DFT results

[r2SCAN+U] Mg3Ni3PdO8 (magnesium nickel palladium oxide) (R-3m): E_hull = 10 meV per atom, crystal density = 5.39 g/cc
[r2SCAN] Li4GdBiO6 (lithium gadolinium bismuth oxide) (C2): average Bader charge of Li = 0.91 e, average Bader charge of Gd = 2.11 e, average Bader charge of Bi = 2.48 e, average Bader charge of O = -1.37 e
[optB88-vdW] barium titanium selenide (P3m1): computed energy gap = 0.46 eV; vs measured: BaTiSe3 (P31c): band gap = 0.2 eV (lowest absorption edge in polarised infrared transmission)
[r2SCAN+rVV10] NaTl2InBr4 (sodium thallium indium bromide) (P2/m): electron effective mass = 0.36 m₀
[r2SCAN+rVV10] BiPaTe4 (P2/m): 6s orbital population per Bi atom (occupied states) = 2.0, occupied Bi 6s band centre relative to the VBM = -10.34 eV, 6p orbital population per Bi atom (occupied states) = 2.5, 6d orbital population per Pa atom (occupied states) = 2.9, 5f orbital population per Pa atom (occupied states) = 1.7, occupied Pa 5f band centre relative to the VBM = -0.85 eV
[r2SCAN] C49-titanium disilicide, Fe in dilute solid solution (remark: it replaces Si; with a chemical potential of -0.05 eV for the replaced atom): solution energy relative to the elemental solute = 0.44 eV
[r2SCAN] NaZnSiO3(OH) (P212121), at 300 K: third-order force as a percentage of the second-order force for classical thermal displacements = 17, percentage of the inverse lifetime of heat-carrying phonons due to four-phonon collisions = 12, percentage contribution of tunneling to thermal conductivity = 22
[r2SCAN+U] Cs4KLiFe2F12 (R-3m): 1D u_rms(Cs) at 298 K = 0.143 angstrom, 1D u_rms(K) at 298 K = 0.112 angstrom, 1D u_rms(Li) at 298 K = 0.148 angstrom, 1D u_rms(Fe) at 298 K = 0.103 angstrom, 1D u_rms(F) at 298 K = 0.152 angstrom
[r2SCAN+rVV10] C28H30N4NiO8 (P-1): effective density of states for holes at T = 300 K = 7.2e+20 cm⁻³, valence-band separation Ev1 − Ev2 within the VBM spin channel = 0.50 eV, energy separation between the spin-up and spin-down valence-band maxima = 0.49 eV
[r2SCAN+U] KSr2NpCl8 (potassium strontium neptunium chloride) (P2/m): E_hull = 69 meV per atom, crystal density = 3.06 g/cc
[r2SCAN] palmierite-type Ba3Nb2O8, ε_biax = -0.8% in the (0001) plane: lowest zone-center optical phonon frequency (negative if imaginary) = -44.54 1/cm, mean electronic dielectric constant ε∞ = 3.583, mean long-wavelength refractive index = 1.893, birefringence (ne − no) = 0.030
[r2SCAN] intermetallic NbZn (P4/mmm): atomic volume = 15.9 Å³/atom
[SOGGA] intermetallic FrMnBi (P4/nmm): net spin moment = 0.00 Bohr magnetons per atom
[r2SCAN] intermetallic VCrIrAl (F-43m): computed energy gap = 0.00 eV
[r2SCAN+U] Ag2CuFeO4 (silver copper iron oxide) (P2/m), evaluated at temperature T = 600 K: lattice contribution to the thermal conductivity = 9.3 W/(m·K), kL (no isotope scattering) = 9.3 W/(m·K), lattice contribution to the thermal conductivity with 100 nm grains = 6.5 W/(m·K), lattice thermal diffusivity = 2.9 mm²/s, CV/V = 3.24 MJ/(m³ K), anharmonic phonon line width in % of frequency (heat-capacity-weighted average) = 3.1
[r2SCAN+SOC] DyCl3 (Cmcm), holes: thermopower at 300 K for a doping level of 1e+18 cm⁻³ = 575 μV/K, thermopower at 300 K for a doping level of 1e+19 cm⁻³ = 378 μV/K, thermopower at 300 K for a doping level of 1e+20 cm⁻³ = 190 μV/K, thermopower at 300 K for a doping level of 1e+21 cm⁻³ = 61 μV/K